First-principles data

K₄H₃Br [Pm3̄m] by GGA-PBEsol -> calculated density 1.784 g/cm³, mean nearest-neighbor separation 3.031 angstrom, cell length a 6.062 angstrom, average bond length from Br to its 6 closest atoms 3.031 angstrom, average bond length from H to its 6 closest atoms 3.031 angstrom
CaLaIO₆ [P3̄1c] by GGA-PBE -> calculated density 4.90 g/cm³, energy above the convex hull of competing phases -69 meV/atom, cohesive energy Ec 4.79 eV/atom
rock-salt TiC [Fm-3m] by r²SCAN -> bulk resistivity at room temperature 11.7 μΩ·cm [measured: resistivity 52.5 μΩ cm (cubic)]
ZnO, under biaxial strain of +1.5% in the (0001) plane by GGA-PBEsol -> atomic volume 12.0 Å³ per atom [measured: unstrained ZnO (P63mc): volume 11.80 Å³/atom (diffraction)]
Rb₂Co₂O₅ [Cmce] by r²SCAN+U -> atomic volume 19.9 Å³ per atom
calcite-type InBO₃ by evGW0 -> calculated band gap 5.82 eV [measured: band gap 5.4 eV (powder)]
TiPtSi [F-43m] by PBEsol0 -> calculated minimum vertical band gap 3.508 eV
ScTlGe [F4̄3m] by PET-MAD-S 1.6 (machine-learned potential) -> atomic volume 25.5 Å³ per atom
CsCoO2 [Pna21] by r²SCAN+U -> maximum local magnetic moment 2.68 Bohr magnetons, net magnetization 0.00 T, magnetic energy difference ΔE = E_other − EFM (lowest-energy other order) -276 meV per magnetic atom [measured: CsCoO2 (Cmce): ordered moment 2.628 μB (for Co, 300 K, neutron powder diffraction)]
SrEu(CO3)2 [P3m1] by r²SCAN (remark: the magnetic order is undecided) -> net spin moment 0.70 μB per atom
AlGaAs₂ [P4/mmm] by GFN1-xTB (tight binding) -> G_Hill 28.63 GPa, polycrystalline Young's modulus (Hill) 76.55 GPa, alloy formation enthalpy from the Fm3̄m parent compounds AlAs and GaAs -15.82 meV/atom
wurtzite GaN [P63mc], +0.8% biaxial strain in the (11-20) plane by GGA-PBEsol (remark: doubtful) -> relative change in the (112̄0) interplanar spacing -0.504 %